Calculated properties

hybrid DFT (HSE06) gives Sr10Al2ClF25 (No. 227) a theoretical least direct gap of 8.31 eV and a theoretical band gap with spin-orbit coupling of 8.27 eV.
hybrid DFT (HSE06) gives gamma-selenium(IV) oxide a theoretical least direct gap of 5.28 eV.
hybrid DFT (HSE06) predicts that KCuNpS3 (No. 63) has a theoretical least direct gap of 2.00 eV.
hybrid DFT (HSE06) gives Na2NpTiS4 (No. 10) a theoretical least direct gap of 1.03 eV.
hybrid DFT (HSE06) gives Mn2GaCr3Se8 (No. 166) a theoretical least direct gap of 1.06 eV.
hybrid DFT (HSE06) gives BaVWO6 (No. 5) a theoretical least direct gap of 2.94 eV and a theoretical band gap with spin-orbit coupling of 2.79 eV.
DFT (r2SCAN) gives Ba3Zn2O5 (No. 123) a theoretical least direct gap of 0.49 eV.
hybrid DFT (HSE06) predicts that MgZn2F6 (No. 162) has a theoretical least direct gap of 7.46 eV and a theoretical band gap with spin-orbit coupling of 7.07 eV.
hybrid DFT (HSE06) gives CaNb3O8 (No. 8) a theoretical least direct gap of 0.88 eV.
hybrid DFT (HSE06) predicts that SrCu2GeSe4 (No. 23) has a theoretical least direct gap of 0.76 eV, a theoretical band gap with spin-orbit coupling of 0.77 eV and a theoretical least direct gap with spin-orbit coupling of 0.77 eV.
HSEsol gives Li2MoO3(TeO3) (P21/c) a theoretical least direct gap of 4.33 eV.
hybrid DFT (HSE06) predicts that Ag3InBr2F6 (No. 12) has a theoretical least direct gap of 0.43 eV.
hybrid DFT (HSE06) gives the random-alloy phase of (Bi0.75Tb0.25)2S3 (No. 62) (remark: 4f levels left out) a theoretical least direct gap of 2.25 eV.
r2SCAN+rVV10 gives C19H12F5NO2S (No. 2) a theoretical least direct gap of 3.52 eV.
mTASK predicts that rhombohedral perovskite caesium germanium iodide (cell and ions relaxed in r2SCAN+rVV10) has a theoretical least direct gap of 1.08 eV. In the lab, it shows a band gap of 1.51 eV (20 K, band-edge photoluminescence peak).
r2SCAN+U gives MnTaMoO6 (P42nm) a theoretical least direct gap of 1.06 eV and a theoretical band gap with spin-orbit coupling of 0.95 eV.
DFT (r2SCAN) gives CoTi2WN5 (No. 8) a theoretical least direct gap of 0.53 eV.
r2SCAN+rVV10 gives C4H10Cl2N6O4Zn (No. 14) a theoretical least direct gap of 5.19 eV.
hybrid DFT (HSE06) predicts that sodium cuprate(III) (No. 12) has a theoretical least direct gap of 2.91 eV and a theoretical band gap with spin-orbit coupling of 2.52 eV.
hybrid DFT (HSE06) gives UAm2N4 (No. 55) a theoretical least direct gap of 1.65 eV.
hybrid DFT (HSE06) gives TiI2Cl (No. 63) a theoretical least direct gap of 2.36 eV and a theoretical band gap with spin-orbit coupling of 2.18 eV.
hybrid DFT (HSE06) predicts that BaPdF6 (R-3m) has a theoretical least direct gap of 4.36 eV and a theoretical band gap with spin-orbit coupling of 4.28 eV.
r2SCANh gives zirconium(IV) molybdate (No. 31) a theoretical least direct gap of 4.65 eV, a theoretical band gap with spin-orbit coupling of 4.50 eV, a density of 3.45 g/cm³ and an energy above competing phases of 6 meV/atom. Measurements on ZrMo2O8 (phase not stated) find a density of 3.9 g/cm³.
hybrid DFT (HSE06) gives Sr2Sb2O5 (No. 62) a theoretical least direct gap of 3.22 eV, a theoretical band gap with spin-orbit coupling of 3.09 eV and a theoretical least direct gap with spin-orbit coupling of 3.23 eV.